First-principles data

r2SCAN+rVV10 run on YSbSe3 (space group No. 11) finished: shear modulus = 15.8 GPa, Young's modulus = 40.6 GPa, Poisson ratio = 0.29, density = 5.24 g/cm³, hydrostatic bulk modulus = 28.5 GPa, universal anisotropy index = 1.4
r2SCAN run on Ti5CrMn4 (space group No. 123) finished: nearest neighbours (Ti–Mn) = 2.60 Å, nearest neighbours (Ti–Cr) = 2.67 Å
GAM run on ordered W0.5Mo0.5 (space group No. 11) finished: volume = 15.8 Å³/atom
HSEsol run on ZrPt2Ag (space group No. 139) finished: lowest optical phonon at the zone centre (negative if imaginary) = 123.7 cm⁻¹
r2SCAN+rVV10 and r2SCAN run on Al2SiTe (space group No. 122) finished: hole Frohlich coupling = 0.254, hole polaron binding = 9.9 meV, hole polaron mass = 0.37 m_e, mean longitudinal polar phonon = 39 meV
HSE06 run on Rb6KO4 (space group No. 186) finished: calculated least direct gap = 0.26 eV
r2SCAN run on NdCu9Al2 (space group I41/amd) finished: formation energy = -0.20 eV/atom
PBEsol run on RbMgCl3 (space group Pm-3m), +0.5% biaxial strain in the (110) plane finished: volume = 24.7 Å³/atom; vs observed: unstrained RbMgCl3 (P63/mmc): volume = 25.54 Å³/atom (diffraction)
the study of a defect in HSE06 (with r2SCAN's lattice and size correction) run on La2WO6 (space group Pmn21), V on La's site finished: defect's donor level by HSE06, below the conduction-band bottom = 1.76 eV, defect's acceptor level by HSE06, above the valence-band top = 3.56 eV, defect's deepest level by HSE06, from the nearer band edge = 1.76 eV
PBEsol run on MgVPd14 (space group No. 123), neutral vacant Pd site (site 5 of 5), 32-site supercell finished: density of states within about 0.4 eV of the Fermi level = 1.155 states/eV per atom, spin polarisation near the Fermi level = 4.51 %, net spin moment of the cell = 0.653 μB, largest spin moment on one atom = 0.406 μB
r2SCAN run on Tb2Rh3Ge5 (space group No. 72) finished: electrons per atom (filled shells, Ge 4p) = 2.7, band centre from the Fermi level (filled shells, Ge 4p) = -3.69 eV
r2SCAN run on CoSn4Bi (space group No. 15) finished: mean spins with what they induce (Co) = 0.64 μB
r2SCAN run on PbYO2 (space group No. 166) finished: formation energy = -2.61 eV/atom
r2SCAN run on HfFeSi (space group No. 62) (remark: without LO-TO splitting) finished: highest zone-center phonon frequency = 393 cm-1
PET-MAD-S 1.6 (machine-learned potential) run on PbSnSSe (space group No. 166), -3% biaxial strain parallel to (0001), zero out-of-plane strain finished: energy relative to the unstrained cell = 18.11 meV/atom, mean in-plane stress, positive in tension = -3.769 GPa
r2SCAN+SOC run on Mo4C3 (space group Cmmm) finished: volume = 11.2 Å³/atom
r2SCAN+U run on SmBiV2W2O12 (space group No. 4), temperature: 300 finished: share of the heat-carrying phonons' scattering that is by four-phonon collisions at 300 K by the Boltzmann equation in r2SCAN+U = 9.4 %, free path beyond which half of the heat is carried at 300 K by the Boltzmann equation in r2SCAN+U = 32.4 nm
r2SCAN shifted to the HSE06 gap run on γ-WO3 finished: onset of direct absorption at 1 per μm = 3.54 eV, calculated onset above band gap = 0.61 eV, onset of direct absorption at 10 per μm = 3.84 eV, direct absorption at 589 nm = 0.00 per μm, efficiency of an ideal solar cell 0.5 μm thick by direct absorption = 1.9 %
r2SCAN run on Bi2Cu5B4O14 (space group No. 2) finished: net magnetic moment = 0.04 μB/atom
r2SCAN run on ordered Ti3Ga0.25Al0.75 (space group No. 47) finished: shear modulus = 60.0 GPa, Young's modulus = 153 GPa, Poisson ratio = 0.27, density = 4.52 g/cm³, hydrostatic bulk modulus = 112 GPa, universal anisotropy index = 0.04
r2SCAN+rVV10 run on PdGe(111) on top of ThO2(111) (remark: this method failed a lab check: work of separation) finished: work of separation = 0.91 J/m²
r2SCAN+rVV10 run on Sn3F8 (space group No. 14) finished: mean phonon frequency (Sn) = 150 cm-1, mean phonon frequency (F) = 273 cm-1
r2SCAN run on Fe3Co8Ga5 (space group No. 166) finished: electrons per atom (filled shells, Fe 3d) = 6.6, band centre from the Fermi level (filled shells, Fe 3d) = -3.24 eV, electrons per atom (filled shells, Co 3d) = 7.9, band centre from the Fermi level (filled shells, Co 3d) = -2.04 eV, electrons per atom (filled shells, Ga 4s) = 1.2, band centre from the Fermi level (filled shells, Ga 4s) = -7.73 eV
r2SCAN run on Y4AuGa3 (space group No. 25) finished: states at the Fermi level = 0.58 per eV per atom
r2SCAN run on Hf6CoZn2 (space group No. 189) finished: volume = 19.0 Å³/atom
r2SCAN run on YNbN2 (space group No. 194), calculated at 600 K finished: frequency below which heat is carried (50%) = 169 cm-1, frequency below which heat is carried (90%) = 217 cm-1
r2SCAN run on Y2Co5Ni5 (space group Pmmm) finished: volume = 13.6 Å³/atom
r2SCAN run on AgZnSeH (space group No. 166), same cell size and shape as NaZnSeH finished: calculated smallest direct gap = 1.894 eV
OFR2 run on BaRhPdBi2 (space group No. 2), Sb-for-Bi substitution (5-fold site), 1 in every 12 substituted finished: density of states within about 0.4 eV of the Fermi level = 0.607 states/eV per atom
r2SCAN run on cubic K2Sn2O3, calculated at 300 K finished: frequency below which heat is carried in 100 nm grains (50%) = 36 cm-1, frequency below which heat is carried in 100 nm grains (90%) = 131 cm-1
r2SCAN+U run on Ba2GdUO6 (space group Fm-3m) finished: site moments (Gd) = 6.82 μB, site moments (U) = 0.89 μB, site moments (O) = -0.03 μB
BEEF-vdW run on Sb2O2Se (space group No. 139) finished: lowest optical phonon at the zone centre (negative if imaginary) = -96.98 cm⁻¹